First-principles data

We ran DFT-r2SCAN on NiCu2Be2 (P4/mbm) and found that its rigidity modulus is 83 GPa and its Young's modulus E is 213 GPa.

When orthorhombic CaTi2O5 (Pmmn) is calculated with DFT-r2SCAN, the constant-volume specific heat capacity at 298 K is 0.685 J/g·K.

When tetragonal La2Ni4CuSi3 (P-4m2) is calculated with SevenNet-0 (machine-learned potential), the VRH shear modulus G is 27.35 GPa, the VRH Young's modulus is 76.03 GPa, the elastic constant C11 is 155.8 GPa, the elastic constant C12 is 78.22 GPa, the elastic constant C13 is 106.2 GPa and the elastic constant C33 is 144.2 GPa.

When CaZrO3(100) on top of cubic GaN(110) is calculated with r2SCAN+rVV10 with HSE06 band edges, the hole barrier from CaZrO3 into GaN is -1.93 eV and the electron barrier from GaN into CaZrO3 is 0.70 eV.

When the (102) facet of tetragonal Cu2AuTaTe4 (P-42m) is calculated with r2SCAN+rVV10, the surface energy σ is 0.7 J m⁻².

When a statistically disordered mixed crystal of La1.75Gd0.25CuO4 (I4/mmm) is calculated with DFT-r2SCAN, the site-averaged size of the atomic-sphere spin moment on gadolinium is 6.85 μB and the site-averaged size of the atomic-sphere spin moment on copper is 0.48 μB.

We ran r2SCAN+rVV10 shifted to the HSE06 gap on C8H10N4 (P21/c) and found that its long-wavelength refractive index is 1.88, its high-frequency relative permittivity is 3.52, its refractive index n (λ = 589 nm) is 1.94, its double refraction at long wavelengths is 0.329, its double refraction for 589 nm light is 0.387 and its Abbe's number is 18.

We ran r2SCAN+rVV10 on MgCdS2 (Pmn21) and found that its atomic volume is 24 Å³ per atom.

We ran r2SCAN with HSE06 band edges on amorphous HfO2 covered by Ru3W (remark: a learned potential made the glass; doubtful) and found that its Schottky barrier height for holes is 3.542 eV.

When hexagonal CaZnSn (P63mc) (1 GPa) is calculated with DFT (LDA), the atomic volume is 21 Å³ per atom. In the lab, CaZnSn (P63mc) at ambient pressure shows a volume of 23.86 Å³/atom (diffraction).

We ran DFT-r2SCAN on bikitaite (Li2Al2Si4O11(OH)2·H2O) (P1) and found that its Al 3p PDOS per atom integrated over occupied states is 0.7, its Al 3p-band center vs. VBM (occupied states) is -4.28 eV, its H 1s PDOS per atom integrated over occupied states is 0.3, its H 1s-band center vs. VBM (occupied states) is -6.82 eV, its Si 3p PDOS per atom integrated over occupied states is 0.9 and its Si 3p-band center vs. VBM (occupied states) is -4.85 eV.

When the (100) facet of tetragonal CaPdPtGe2 (P4/nmm) (d_slab = 8.6 Å) is calculated with DFT-PBEsol, the electron work function is 4.1 eV.

When rhombohedral Tl2HgSn3Cl8 (R3m) is calculated with r2SCAN+rVV10, the convex hull distance ΔE_hull is 154 meV atom⁻¹, the atomisation energy per atom is 2.88 eV per atom, the crystallographic density D_x is 4.27 g/cc and the formation energy with SOC is -0.958 eV per atom.

When HgZnTe2 (Pmn21) is calculated with r2SCAN + spin-orbit coupling (remark: The undoped crystal's own electrons and holes change the coefficient by 10 μV/K or more up to 10¹⁸ per cm³ at 600 K and up to 10¹⁹ at 900 K, and the second set's often at heavier doping and lower temperature too. Those values, of which some even have their sign reversed, hang on the gap, and on giving electrons and holes the same relaxation time. r2SCAN usually makes a gap too narrow. HSE06 gives these bands a gap of 0.69 eV), the S_c (undoped, 600 K) is -216 uV/K and the S_c (undoped, 900 K) is -146 uV/K.

When rhombohedral CaEuTe2 (R-3m) is calculated with r2SCAN+rVV10, the Eu 5d PDOS per atom integrated over occupied states is 1.4, the Eu 4f PDOS per atom integrated over occupied states is 7.0, the mean energy of the filled europium 4f states measured from the Fermi level is -0.20 eV, the Te 5s PDOS per atom integrated over occupied states is 1.7, the mean energy of the filled tellurium 5s states measured from the Fermi level is -11.62 eV and the Te 5p PDOS per atom integrated over occupied states is 5.0.

We ran DFT-r2SCAN on Gd3CuSnS7 (P63) (at 300 K) and found that its 50% thermal conductivity accumulation frequency at 100 nm grain size is 36 cm-1 and its 90% thermal conductivity accumulation frequency at 100 nm grain size is 99 cm-1.

When monoclinic Mn3OF5 (C2/m) is calculated with DFT-HSE06, the largest absolute integrated magnetization in any Mn atomic sphere is 4.20 μB.

We ran DFT-r2SCAN on a neutral H interstitial in rhombohedral In3Te (R-3m) (supercell size: 28 atoms) and found that its largest host-atom relaxation distance is 0.302 Å.

We ran r2SCAN+rVV10 on triclinic C30H26Co3O16 (P-1) and found that its net magnetic moment of the monolayer is 3 μB per formula unit, its overall nucleus-to-nucleus thickness of the 2D sheet is 15.35 Å, its stacking period per layer in the parent crystal is 11.46 Å and its distance of closest approach between atoms of different layers is 2.35 Å.

When tetragonal Cs2CaI4 (I4/mmm) is calculated with DFT (LDA), the one-third of the trace of the high-frequency dielectric tensor is 3.185, the n_∞ (orientational average) is 1.785 and the signed birefringence (n_ε − n_ω) is -0.013.

When monoclinic LaRuPbSi (P21/m) (under uniaxial strain of -1% in the [010] direction) is calculated with r2SCAN+SOC, the calculated band-gap energy is 0.0 eV.

When cubic K2IrBr6 (potassium hexabromoiridate(IV)) (Fm-3m) is calculated with r2SCAN+rVV10, the average interband contribution to Im(ε) in the 800–2500 nm range is 0.17.

We ran r2SCAN+rVV10 on a neutral Fe antisite on the Nb site in tetragonal Nb2FeB2 (P4/mbm) (30 atoms per supercell, pure elements as reference) and found that its E_form is 2.1 eV.

We ran DFT-HSE06 on orthorhombic Ba2ZnSb2 (Ibam) and found that its κ_ph(300 K) along a from HSE06 Boltzmann transport calculations is 1.35 W/mK, its HSE06 phonon thermal conductivity in the b direction at 300 K from Boltzmann transport theory is 1.12 W/mK, its lattice part of the thermal conductivity parallel to c at 300 K (Boltzmann transport theory, HSE06 hybrid DFT) is 1.55 W/mK, its Λ_50 at 300 K (phonon BTE, HSE06) is 20.2 nm, its orientation-averaged phonon thermal conductivity at 300 K excluding phonon-isotope scattering (BTE with the HSE06 hybrid functional) is 1.35 W/mK and its relative contribution of four-phonon processes to the scattering of heat-carrying modes at 300 K, from the Boltzmann transport equation with HSE06 is 7.0 %.

When alpha-cristobalite-type beryllium fluoride is calculated with r2SCAN + spin-orbit coupling, the valence-band spin-splitting energy is 0.00 meV and the conduction-band spin splitting Δ_c is 0.00 meV.

We ran DFT-r2SCAN on rhombohedral V3Fe4Ga (R-3m) and found that its optical reflectivity R at 450 nm is 53 %, its optical reflectivity R at 550 nm is 48 %, its optical reflectivity R at 633 nm is 51 % and its optical reflectivity R at 650 nm is 52 %.

When monoclinic La6As2SbBi3 (C2/m) ((010)-plane biaxial strain: +2%, cell clamped out of plane) is calculated with DFT-r2SCAN, the average nearest-neighbor distance is 3.232 Å, the d_min(Bi–first shell) is 3.291 Å and the d_max from Bi to its first coordination shell is 3.401 Å.

When holes in Sc4Se5S (C2/m) is calculated with r2SCAN + spin-orbit coupling (remark: The undoped crystal's own electrons and holes change the coefficient by 10 μV/K or more up to 10²⁰ per cm³ at 300 K, up to 10²⁰ at 600 K and up to 10²¹ at 900 K, and the second set's often at heavier doping and lower temperature too. Those values, of which some even have their sign reversed, hang on the overlap, and on giving electrons and holes the same relaxation time. r2SCAN can close a real gap. HSE06 gives these bands a gap of 0.40 eV), the Seebeck coefficient at 600 K and a carrier concentration of 1e+18 cm⁻³ is -25 uV/K, the Seebeck coefficient at 600 K and a carrier concentration of 1e+19 cm⁻³ is -19 uV/K, the Seebeck coefficient at 600 K and a carrier concentration of 1e+20 cm⁻³ is 37 uV/K and the Seebeck coefficient at 600 K and a carrier concentration of 1e+21 cm⁻³ is 71 uV/K.

When cubic MnFeIrGa (F-43m) is calculated with DFT-r2SCAN, the single-crystal elastic constant C11 is 199 GPa, the single-crystal elastic constant C12 is 149 GPa and the single-crystal elastic constant C44 is 132 GPa.

We ran PET-OMAD-S (machine-learned potential) on orthorhombic Lu3GeSe2 (Immm) and found that its lowest Γ-point phonon frequency excluding acoustic modes (imaginary reported as negative) is 14.91 cm-1.

We ran N12 on hexagonal YAgAl (P-6m2) and found that its electronic DOS in a window of about ±0.2 eV centered on the Fermi energy is 0.575 states/eV per atom and its E − E(Imm2) is 24.29 meV atom⁻¹.

When a substitutional As impurity at the S site in monoclinic BaS2 (barium disulfide) (C2/c) is calculated with DFT-HSE06, the ε(+/0) − E_v is 0.69 eV, the E_c − ε(+/0) is 2.02 eV, the ε(0/-) − E_v is 1.53 eV and the E_c − ε(0/-) is 1.18 eV.